Calculated properties

Q: What does r2SCAN give for the (010) facet of paracostibite (cobalt antimony sulfide) (Sb-terminated, with Co beneath)?
A: The filled surface states above valence top is 0.24 eV, the empty surface states below conduction bottom is 0.13 eV and the tensile surface stress averaged over directions is 0.8 N/m.

Q: What does r2SCAN give for AlCuPtSc (F-43m)?
A: The mean Bader charge (Sc) is 1.61 e, the mean Bader charge (Pt) is -2.51 e, the mean Bader charge (Cu) is -0.59 e and the mean Bader charge (Al) is 1.49 e.

Q: What does HSE06 give for F2HgMgP2Sr2 (P-4m2)?
A: The calculated least direct gap is 1.85 eV.

Q: What does r2SCAN with hybrid band edges give for the amorphous Mg0.7Al0.3O1.15/GaN heterojunction (remark: a learned potential made the glass)?
A: The hole barrier is 1.50 eV.

Task: estimate the r2SCAN result for ScMgPt2Ga4 (Amm2).
Answer: electrons per atom (filled shells, Ga 4p) 2.4 and band centre from the Fermi level (filled shells, Ga 4p) -3.66 eV

Q: What does PBEsol give for FeLa2O4 (I4/mmm)?
A: The density of states within about 0.2 eV of the Fermi level is 0.323 states/eV per atom, the spin polarisation near the Fermi level is -42.25 % and the largest spin moment on one atom is 2.574 μB.

Task: estimate the r2SCAN + SOC result for RaSr2P2 (P-3m1).
Answer: valence spin splitting 0.00 meV, valence spin splitting coefficient α 0.00 eV Å, conduction spin splitting 0.00 meV and conduction spin splitting coefficient α 0.00 eV Å

Task: estimate the r2SCAN+rVV10 result for Bi5Sr8Te (I-4) (remark: metallic, and in good metals electrons carry most of the heat).
Answer: bulk over shear modulus 1.79, longitudinal sound speed 3.10 km/s, transverse sound speed 1.75 km/s, mean sound speed 1.95 km/s, Debye temperature 175 K and minimum lattice thermal conductivity 0.33 W/(m K)

Q: What does r2SCAN give for B6Co21Ta2 (Fm-3m)?
A: The log moment slope with log volume is 1.57 and the hydrostatic bulk modulus is 246 GPa.

Task: estimate the r2SCAN result for In3Mg2Sr3 (Immm).
Answer: unscreened plasma energy of free electrons 3.59 eV, least unscreened plasma energy over polarisations 2.92 eV, lowest plasmon 10.82 eV, plasmonic quality −ε1/ε2 at 633 nm 0.44, sunlight absorbed by an opaque piece 37 % and daylight through a 10 nm film 29 %

Task: estimate the r2SCAN+rVV10 result for a-Zr0.64Al0.17Sr0.14La0.05O0.912N0.559 (remark: a learned potential made the glass).
Answer: harmonic heat capacity (500 K) 0.525 J/(g K) and harmonic heat capacity (600 K) 0.543 J/(g K)

Task: estimate the r2SCAN+U result for F6K2NiSr (Pmmn).
Answer: volume 16.5 Å³/atom

Task: estimate the HSE06 result for Zr2AgIn (P4/mmm).
Answer: energy of formation -0.19 eV/atom

Q: What does r2SCAN+rVV10 give for F18InSb3 (P-3c1)?
A: The energy above hull is 0.0 meV/atom, the cohesive energy is 3.76 eV/atom, the density is 4.65 g/cm³ and the formation energy with spin-orbit coupling is -2.526 eV/atom.

Q: What does PBEsol give for Cd3MnS3Se (Amm2)?
A: The onset of strong absorption (10 per μm) is 2.433 eV, the reflectance at 589 nm is 23.60 %, the refractive index at 589 nm is 2.857, the extinction coefficient at 589 nm is 0.285, the refractive index at 193 nm is 2.225 and the extinction coefficient at 193 nm is 1.718.

Task: estimate the r2SCAN result for orthorhombic triiron boride (Pnma).
Answer: highest mode slope 4.1 cm-1/GPa, highest mode Gruneisen parameter 1.37, least Gruneisen parameter of modes from 50 cm-1 0.4 and bulk modulus 207 GPa

Q: What does PET-OMat-S (machine-learned potential) give for Fe4Hf3Zr (P4/mmm) (sheared by +1.12% between the [110] and [001] axes)?
A: The energy relative to the unstrained cell is 0.383 meV/atom and the shear stress is 0.698 GPa.

Task: estimate the r2SCAN shifted to the HSE06 gap result for Ba(ClO4)2 (Fddd).
Answer: refractive index at long wavelengths 1.65, electronic permittivity 2.71, refractive index at 589 nm 1.66, birefringence at long wavelengths 0.026, birefringence at 589 nm 0.028 and Abbe number 74

Q: What does AM05 give for AgAu2Zn (P4/mmm) (under an applied pressure of 12 GPa)?
A: The volume is 14.9 Å³/atom.

Task: estimate the Boltzmann equation in r2SCAN result for Zn2TeSe (I-42d).
Answer: share of the lattice thermal conductivity that is tunnelling between modes at 300 K by the Boltzmann equation in r2SCAN 1.83 %, ratio of the best direction's lattice thermal conductivity to the worst's at 300 K by the Boltzmann equation in r2SCAN 1.01, lattice thermal conductivity in its worst direction at 300 K by the Boltzmann equation in r2SCAN 11.01 W/(m K), mean width of the phonons, as a share of their frequency, at 300 K by the Boltzmann equation in r2SCAN 0.91 % and mean lattice thermal conductivity at 300 K by the Boltzmann equation in r2SCAN 11.10 W/(m K)

Task: estimate the r2SCAN+U result for Li3Mg2O6W (C2/m).
Answer: field gradient Vzz (Mg) 0.42 ×10²¹ V/m², field gradient's asymmetry (Mg) 0.89, quadrupole coupling size (Mg) 2.01 MHz, highest NQR line (Mg) 0.542 MHz, field gradient Vzz (W) 7.42 ×10²¹ V/m² and field gradient's asymmetry (W) 0.41

Task: estimate the r2SCAN shifted to the HSE06 gap result for O6Sr3V (Cmc21).
Answer: refractive index at long wavelengths 1.99, electronic permittivity 3.96, refractive index at 589 nm 2.37, birefringence at long wavelengths 0.483, birefringence at 589 nm 1.302 and onset of direct absorption at 1 per μm 2.34 eV

Q: What does r2SCAN give for BaPt2S3 (P41212) (at 600 kelvin)?
A: The cubic forces at classical thermal displacements percent of harmonic is 23, the four phonon percent of heat carrying phonons scattering is 18 and the tunnelling percent of conductivity is 32.

Q: What does r2SCAN give for CaP2Zn (P21/m)?
A: The volume is 19.4 Å³/atom.

Q: What does r2SCAN + SOC give for electrons in BaPdTe (I41md) (remark: The undoped crystal's own electrons and holes change the coefficient by 10 μV/K or more up to 10¹⁸ per cm³ at 600 K and up to 10¹⁹ at 900 K, and the second set's often at heavier doping and lower temperature too. Those values, of which some even have their sign reversed, hang on the gap, and on giving electrons and holes the same relaxation time. r2SCAN usually makes a gap too narrow. HSE06 gives these bands a gap of 1.08 eV)?
A: The Seebeck coefficient at 300 K (doping 1e+18 per cm³) is -397 μV/K, the Seebeck coefficient at 300 K (doping 1e+19 per cm³) is -256 μV/K, the Seebeck coefficient at 300 K (doping 1e+20 per cm³) is -204 μV/K and the Seebeck coefficient at 300 K (doping 1e+21 per cm³) is -112 μV/K.

Q: What does HSE06 give for AuInYZn (F-43m) (constrained to the ScAuZnIn lattice)?
A: The calculated band gap is 0.00 eV.

Q: What does r2SCAN+rVV10 give for Fm-3m HfO2(111) grown on Fm-3m Li2O(111)?
A: The work of separation is 0.708 J/m², the shortest distance across is 1.82 Å and the interface dipole is 2.62 eV.

Task: estimate the r2SCAN result for Cu3Li3Ta2Te8 (R3m).
Answer: calculated least direct gap 1.65 eV and calculated band gap with spin-orbit coupling 1.47 eV

Q: What does PBEsol give for GeLiNaO6Te (R3) (+2% (0001) biaxial strain)?
A: The volume is 12.1 Å³/atom.

Q: What does r2SCAN with hybrid band edges give for the amorphous Ge0.9Al0.1O1.95/InAs heterojunction (remark: a learned potential made the glass; this method failed its lab check)?
A: The electron barrier is 2.31 eV and the hole barrier is 4.208 eV.

Task: estimate the r2SCAN result for CrMo (Imma).
Answer: energy of formation 0.16 eV/atom

Measurements on TeO2 (P41212) at ambient pressure find a volume of 14.70 Å³/atom (diffraction).
Q: What does r2SCAN give for tellurium dioxide (TeO2) (C2) (under an applied pressure of 6 GPa)?
A: The volume is 13.6 Å³/atom.